According to BEEF-vdW, C15 ZrCr2 [Fd-3m, #227] has a spin moment of Cr of 0.00 μB. According to hybrid DFT (HSE06), chromium tribromide [R-3, #148] has a spin moment of Cr of 2.92 μB. In the lab, it shows an ordered moment of 2.74 μB (rhombohedral layered, for Cr, 6 K, neutron powder diffraction). At the r2SCAN+rVV10 level, AlB2-type CrB2 [P6/mmm] shows a spin moment of Cr of 1.88 μB. In experiments on it, the ordered moment is 0.5 μB (hexagonal C32 (AlB2-type), single crystal, for Cr, neutron scattering).